{"compound": "2H-tantalum diselenide", "space_group": "P63/mmc", "method": "rVV10", "remark": "without LO-TO splitting", "ω_max(Γ) [cm⁻¹]": 249}
{"compound": "AlBi3O6", "space_group": "Cmc21", "method": "r2SCAN", "remark": "has imaginary modes; without LO-TO splitting", "ω_max(Γ) [cm⁻¹]": 753}
{"compound": "AsBa4BiO8", "space_group": "Cmmm", "system": "+0.75% uniaxial strain parallel to [100]", "method": "HSE06", "remark": "without LO-TO splitting", "ω_max(Γ) [cm⁻¹]": 686}
{"compound": "SSc6SiTe4", "space_group": "C2/m", "method": "PET-MAD-S 1.6 (machine-learned potential)", "remark": "without LO-TO splitting", "ω_max(Γ) [cm⁻¹]": 375}
{"compound": "ordered Hg0.5Zn0.5S0.5Se0.5", "space_group": "R3m", "system": "(0001)-plane biaxial strain: -1.5%, cell clamped out of plane", "method": "optPBE-vdW", "remark": "without LO-TO splitting", "ω_max(Γ) [cm⁻¹]": 283}
{"compound": "BCoO3", "space_group": "R-3c", "method": "r2SCAN+U", "remark": "without LO-TO splitting", "ω_max(Γ) [cm⁻¹]": 1291}
{"compound": "3R-tungsten disulfide", "method": "GFN1-xTB (tight binding)", "remark": "doubtful: it relaxed to a cell whose proportions differ from the given one's by over 8%; without LO-TO splitting", "ω_max(Γ) [cm⁻¹]": 445, "measured": "WS2 (P63/mmc): highest zone-centre phonon 438 cm⁻¹ (at 300 K, by infrared reflectance, on a pressed pellet)"}
{"compound": "B3NP2", "space_group": "Imm2", "system": "+3.6% uniaxial strain parallel to [001]", "method": "PBEsol", "remark": "without LO-TO splitting", "ω_max(Γ) [cm⁻¹]": 945}
{"compound": "AuCuSb", "space_group": "F-43m", "method": "PET-OMat-S (machine-learned potential)", "remark": "without LO-TO splitting", "ω_max(Γ) [cm⁻¹]": 138}
{"compound": "CHf3Zr", "space_group": "Pm-3m", "method": "PBEsol", "remark": "without LO-TO splitting", "ω_max(Γ) [cm⁻¹]": 514}
{"compound": "Al3CuP2Se2", "space_group": "P-4m2", "system": "biaxially strained by +2% in the (001) plane", "method": "r2SCAN+D3(BJ)-ATM", "remark": "without LO-TO splitting", "ω_max(Γ) [cm⁻¹]": 443}
{"compound": "CoO12Re2Sr4", "space_group": "R-3m", "method": "r2SCAN+U", "remark": "has imaginary modes; without LO-TO splitting", "ω_max(Γ) [cm⁻¹]": 861}
{"compound": "InGaS2", "space_group": "I4/mcm", "method": "PBEsol", "remark": "without LO-TO splitting", "ω_max(Γ) [cm⁻¹]": 373}
{"compound": "BaO3Zn2", "space_group": "Immm", "method": "r2SCAN", "remark": "without LO-TO splitting", "ω_max(Γ) [cm⁻¹]": 552}
{"compound": "CuS5Sn2Ti", "space_group": "Cmc21", "method": "r2SCAN+rVV10", "remark": "has imaginary modes; without LO-TO splitting", "ω_max(Γ) [cm⁻¹]": 357}
{"compound": "PbB5O7F3", "space_group": "Cmc21", "method": "r2SCAN", "remark": "without LO-TO splitting", "ω_max(Γ) [cm⁻¹]": 1456}
{"compound": "eta-AuSn4", "space_group": "Ccce", "method": "r2SCAN", "remark": "without LO-TO splitting", "ω_max(Γ) [cm⁻¹]": 137}
{"compound": "LaCuPO", "space_group": "R-3m", "method": "MACE-MPA-0 (machine-learned potential)", "remark": "without LO-TO splitting", "ω_max(Γ) [cm⁻¹]": 383}
{"compound": "BaSnSr", "space_group": "Pnma", "method": "r2SCAN", "remark": "without LO-TO splitting", "ω_max(Γ) [cm⁻¹]": 122}
{"compound": "ordered CdS0.5Te0.5", "space_group": "Pmn21", "system": "P = 1.5 GPa", "method": "PBEsol", "remark": "without LO-TO splitting", "ω_max(Γ) [cm⁻¹]": 281}
{"compound": "Ni2CuAl4", "space_group": "C2/m", "method": "PBEsol", "remark": "without LO-TO splitting", "ω_max(Γ) [cm⁻¹]": 372}
{"compound": "Fr2I6InLu", "space_group": "Fm-3m", "method": "SOGGA11", "remark": "without LO-TO splitting", "ω_max(Γ) [cm⁻¹]": 113}
{"compound": "calcium carbonate", "space_group": "P-1", "method": "r2SCAN", "remark": "without LO-TO splitting", "ω_max(Γ) [cm⁻¹]": 1487, "measured": "CaCO3 (Pnma): highest zone-centre phonon 1575 cm⁻¹ (298 K, Raman spectroscopy)"}
{"compound": "ordered In0.75Al0.25P0.25As0.75", "space_group": "Cm", "method": "PBEsol", "remark": "without LO-TO splitting", "ω_max(Γ) [cm⁻¹]": 382}